{"formula": "Al4IrPdY2", "sg": "Amm2", "xc": "DFT-r2SCAN", "free-carrier plasma energy without interband screening [eV]": 3.84, "smallest eigenvalue of the unscreened plasma frequency tensor [eV]": 3.05, "lowest plasmon energy [eV]": 15.23, "negative of the ratio of the real to the imaginary part of the permittivity at 633 nm": 0.17, "percentage of solar radiation absorbed by an opaque slab [%]": 44, "luminous transmittance of a 10 nm thick film [%]": 28}
{"formula": "Hf2Pb", "sg": "I4/mmm", "xc": "DFT (LDA)", "remark": "without LO-TO splitting", "highest Γ-point phonon frequency [1/cm]": 145}
{"formula": "Ni2PtTa", "sg": "Cmcm", "xc": "DFT-r2SCAN", "imaginary part of the interband dielectric function at 3 eV": 26, "imaginary part of the interband dielectric function at 5 eV": 8.8}
{"formula": "Sc2In", "sg": "P63/mmc", "xc": "DFT-r2SCAN", "imaginary part of the interband dielectric function at 3 eV": 12, "imaginary part of the interband dielectric function at 5 eV": 7.0}
{"formula": "YScCuZn", "sg": "F-43m", "xc": "DFT-r2SCAN", "E_form [eV per atom]": -0.3}
{"formula": "CdSeTe4Zn4", "sg": "Imm2", "xc": "r2SCAN and r2SCAN+rVV10", "largest linear electro-optic coefficient [pm/V]": 4.40, "largest EO figure of merit n³r [pm/V]": 91.8, "largest electro-optic n³r normalised to the permittivity along the field [pm/V]": 8.92}
{"formula": "chalcopyrite CuAlTe2 (110)/rhombohedral Sb2Te3 (0001) junction", "xc": "r2SCAN+rVV10", "ideal work of separation [J m-2]": 0.18, "shortest distance across the interface [Å]": 2.90, "interface dipole potential step ΔV [eV]": 0.45}
{"formula": "GaO4V", "sg": "C2/m", "xc": "PET-MAD-S 1.6 (machine-learned potential)", "lowest optical phonon frequency at Γ (imaginary shown as negative) [1/cm]": 90.69, "lattice thermal conductivity at 300 K, averaged over x, y and z [W/m·K]": 5.459, "isotropic average of the lattice thermal conductivity tensor at 300 K in the absence of isotopic disorder [W/m·K]": 5.466}
{"formula": "P42/mnm IrO2(101) on I-4 InPS4(100)", "xc": "r2SCAN+rVV10", "shortest distance across the interface [Å]": 1.78, "interface dipole potential step ΔV [eV]": -0.92}
{"formula": "AlB2-type HfB2", "sg": "P6/mmm", "measured": "formation enthalpy -336.1 kJ/mol", "xc": "r2SCAN0", "E_form [eV per atom]": -1.1}
{"formula": "BaFe2O6Sr2", "sg": "I4/mmm", "case": "at 600 K", "xc": "r2SCAN+U", "50% quantile of the κL-weighted phonon frequency distribution for a 100 nm grain size [1/cm]": 78, "90% quantile of the κL-weighted phonon frequency distribution for a 100 nm grain size [1/cm]": 371}
{"formula": "NbWZn4", "sg": "F-43m", "xc": "DFT-r2SCAN", "zz component of the Nb electric-field-gradient tensor in its principal axis system [×10²¹ V/m²]": 0.00, "zz component of the W electric-field-gradient tensor in its principal axis system [×10²¹ V/m²]": 0.00, "zz component of the Zn electric-field-gradient tensor in its principal axis system [×10²¹ V/m²]": 2.87, "(Vxx − Vyy)/Vzz at the Zn site": 0.00, "absolute value of eQV_zz/h at the zinc nucleus [MHz]": 8.46, "highest ν_NQR(Zn) [MHz]": 2.54}
{"formula": "Ag2P4Pb3Zn2", "sg": "P-3m1", "xc": "AM05", "density of states N(E) averaged over approximately EF ± 0.4 eV [states/eV per atom]": 0.178}
{"formula": "Ca2LaInS4", "sg": "P2/m", "xc": "DFT-r2SCAN", "unit cell dimension a [Å]": 7.131, "b-axis length [Å]": 4.159, "unit cell dimension c [Å]": 7.292, "ρ_calc [g cm⁻³]": 3.741, "mean nearest-neighbour distance [Å]": 2.876, "angle between the a and c axes of the conventional cell [degrees]": 108.5}
{"formula": "Ag2O4Te", "sg": "C2/c", "xc": "r2SCAN shifted to the HSE06 gap", "computed excess of the optical onset over the energy gap [eV]": 0.34, "threshold energy for direct absorption of 10 per micrometer [eV]": 3.21, "optical absorption coefficient for vertical transitions at a wavelength of 589 nm [per μm]": 3.0, "ideal solar cell efficiency for a 0.5 μm thick absorber with direct absorption only [%]": 25.2}
{"formula": "La3Tl", "sg": "Pm-3m", "xc": "DFT-r2SCAN", "free-carrier plasma energy without interband screening [eV]": 3.41, "lowest plasmon energy [eV]": 9.59, "negative of the ratio of the real to the imaginary part of the permittivity at 633 nm": 0.48, "percentage of solar radiation absorbed by an opaque slab [%]": 35, "luminous transmittance of a 10 nm thick film [%]": 21, "average interband ε₂ between 800 and 2500 nm": 45}
{"formula": "AtLaNa2O6", "sg": "R-3", "xc": "DFT-r2SCAN", "energy offset between the first and second valence bands [eV]": 0.01}
{"formula": "Ti5Bi4", "sg": "I4/m", "xc": "DFT-r2SCAN", "normalized volume derivative of the magnetic moment, (V/M)(dM/dV)": 1.18, "incompressibility K [GPa]": 55.3}
{"formula": "Ag4AuO4", "sg": "I4/m", "xc": "DFT-r2SCAN", "remark": "metallic, and in good metals electrons carry most of the heat", "Pugh ratio (K/G)": 6.29, "vl [km/s]": 3.53, "transverse sound velocity [km/s]": 1.28, "average speed of sound [km/s]": 1.45, "Debye temperature [K]": 181, "minimum lattice thermal conductivity [W/m·K]": 0.59}
{"formula": "HfSnS3Se", "sg": "Imm2", "case": "(110) surface, 5.2 Å film", "xc": "DFT-PBEsol", "surface EA [eV]": 4.9}
{"formula": "Fr3SeTe", "sg": "P-6", "xc": "PET-MAD-S 1.6 (machine-learned potential)", "remark": "doubtful", "c44 [GPa]": 9.46, "Hill-averaged Poisson ratio": 0.342, "polycrystalline longitudinal sound velocity [km/s]": 1.941, "polycrystalline shear wave velocity [km/s]": 0.951, "Debye temperature from elastic constants [K]": 88.22}
{"formula": "AsCa8P5", "sg": "I-4", "xc": "DFT-r2SCAN", "zz component of the As electric-field-gradient tensor in its principal axis system [×10²¹ V/m²]": 4.54, "(Vxx − Vyy)/Vzz at the As site": 0.00, "absolute value of eQV_zz/h at the arsenic nucleus [MHz]": 34.1, "highest ν_NQR(As) [MHz]": 17.1}
{"formula": "GaN6Sc5", "sg": "Cm", "xc": "r2SCAN+D3(BJ)-ATM", "remark": "doubtful: it includes the strain energy of another functional's geometry", "E_form [eV per atom]": -1.7}
{"formula": "Sc4Fe4Si3Ge", "sg": "Pm", "xc": "PET-OMat-S (machine-learned potential)", "Hill-averaged shear modulus GH [GPa]": 61.68, "Young's modulus E in the Hill approximation [GPa]": 160.2, "maximum phonon frequency at Γ (simulation cell) [1/cm]": 380.6, "Hill-averaged Poisson ratio": 0.299, "polycrystalline longitudinal sound velocity [km/s]": 6.437, "polycrystalline shear wave velocity [km/s]": 3.447}